AgMn(IO3)4 (P-1) by r2SCAN+rVV10 => formation enthalpy -0.60 eV/atom
Pb₅GeCl₁₂ (C2/m, no. 12) by r2SCAN+rVV10 => formation enthalpy -1.28 eV/atom
AlB2-type YB₂ by r2SCAN+D4 => formation enthalpy -0.66 eV/atom
Ti₂TaIr₃ (Pmma, no. 51) by DFT-r2SCAN => formation enthalpy -0.81 eV/atom
RuIr5Ga6 (Immm) by DFT-r2SCAN => formation enthalpy -0.47 eV/atom
Ba₂HfNbO₆ (Fm-3m, no. 225) by r2SCAN+rVV10 => formation enthalpy -3.42 eV/atom
PtSiSb (Pbca) by HSE06+D3 => formation enthalpy -0.63 eV/atom
InVSbF6 (P3) by r2SCAN+U+rVV10 => formation enthalpy -2.42 eV/atom
BaCu₃Ge₂ (C2/m, no. 12) by DFT-r2SCAN => formation enthalpy -0.26 eV/atom
SrZn(OH)₄·H₂O (P-1, no. 2) by DFT-r2SCAN => formation enthalpy -1.51 eV/atom
Cu₂GeSe₂S (Cc, no. 9) by r2SCAN+rVV10 => formation enthalpy -0.31 eV/atom
orthorhombic MnCoGe by DFT-PBEsol => formation enthalpy -0.18 eV/atom
BaLa₂MnN₅ (I4/mcm, no. 140) by DFT-r2SCAN => formation enthalpy -1.04 eV/atom
Mg₂Ni₃Cd₃ (P4/mmm, no. 123) by DFT-PBEsol => formation enthalpy -0.05 eV/atom
CsLaMgTe₂S (Cmc2₁, no. 36) by DFT-HSE06 => formation enthalpy -1.62 eV/atom
Ag₃Zn₂Al₂ (P-1, no. 2) by DFT-r2SCAN => formation enthalpy -0.01 eV/atom
KHg₂PSe₄ (I222, no. 23) by rSCAN (remark: doubtful: it includes the strain energy of another functional's geometry) => formation enthalpy -0.43 eV/atom
IrGe (Pnma) by DFT-r2SCAN => formation enthalpy -0.33 eV/atom [measured: formation enthalpy = -66.21 kJ/mol (direct synthesis calorimetry)]
KYbW2O8 (C2/c) by r2SCAN, corrected for spin-orbit coupling => formation enthalpy -2.67 eV/atom
VWN (Imma, no. 74) by r2SCAN+SOC => formation enthalpy -0.59 eV/atom
TaHfMo₂P₄ (Pmm2, no. 25) by mBEEF => formation enthalpy -0.79 eV/atom
Ca₂GaSi₃ (Imm2, no. 44) by DFT-r2SCAN => formation enthalpy -0.47 eV/atom
C₁₆H₄F₈S₄ (P2₁/c, no. 14) by r2SCAN+rVV10 => formation enthalpy -0.37 eV/atom
Cs₃Nb₂AsSe₁₁ (Cc, no. 9) by rVV10 => formation enthalpy -0.75 eV/atom
TbDyCu₂O₄ (P-3m1, no. 164) by DFT-r2SCAN => formation enthalpy -2.60 eV/atom
Ta₆SnPb (F4₁32, no. 210) by r2SCAN+SOC (remark: doubtful: it includes the strain energy of another functional's geometry) => formation enthalpy 0.05 eV/atom
Sr4InSi3 (Pmm2) by DFT-r2SCAN => formation enthalpy -0.53 eV/atom
Ba₃SbN (Cmcm, no. 63) by DFT-r2SCAN => formation enthalpy -0.91 eV/atom
La₈AsP₃Sb₄ (I4/mmm, no. 139) by DFT-r2SCAN => formation enthalpy -1.60 eV/atom
EuHfSb₂ (R-3m, no. 166) by r2SCAN+rVV10 => formation enthalpy -0.97 eV/atom
HfNiSi₃ (P2/m, no. 10) by DFT (LDA) (remark: doubtful: it includes the strain energy of another functional's geometry) => formation enthalpy -0.62 eV/atom
RaPtPoO₆ (P312, no. 149) by DFT-r2SCAN => formation enthalpy -1.33 eV/atom